Simulation summary

Within r²SCAN + spin-orbit coupling, K2AgAs [Cmcm] is found to have a n$_{i}$(900 K) of 2e+16 per cm³.

Within DFT-r2SCAN, intermetallic HfZnAl [No. 187] is found to have a real part of the dielectric function at 633 nm of 5.3 and an imaginary dielectric function ε$_{2}$(633 nm) of 19.

Within DFT-HSE06, Rb$_{2}$CdZn$_{2}$S$_{4}$ (rubidium cadmium zinc sulfide) [No. 12] is found to have a calculated E$_{gap}$ of 3.01 eV.

Within DFT-r2SCAN, Li$_{4}$CaSeI$_{4}$ [No. 156] is found to have a volume per atom of 31.3 Å³ per atom.

NiRh2Zn8 [Immm] was studied in DFT-r2SCAN, where its ΔH$_{f}$ equals -0.26 eV atom⁻¹.

SnN$_{2}$S$_{2}$ [No. 12] was studied in r²SCAN+rVV10, where its n(S 3p) per atom summed over filled states equals 4.5 and its S 3p-band center vs. VBM (occupied states) equals -1.68 eV.

Within r²SCAN+rVV10, La4SiBr6 [Pbam] is found to have a nearest-neighbour bond length d(La–Si) of 2.90 Å and a nearest-neighbour bond length d(La–Br) of 3.04 Å.

hcp Sc was studied in r²SCAN+D4, where its C33 equals 126 GPa, its C44 equals 35.8 GPa and its C66 equals 33.2 GPa. As measured, it has a C33 of 107 GPa (295 K, measured values compiled by Hearmon), a C44 of 27.7 GPa (hcp, single crystal, 298 K) and a C66 of 29.8 GPa (hcp, 300 K).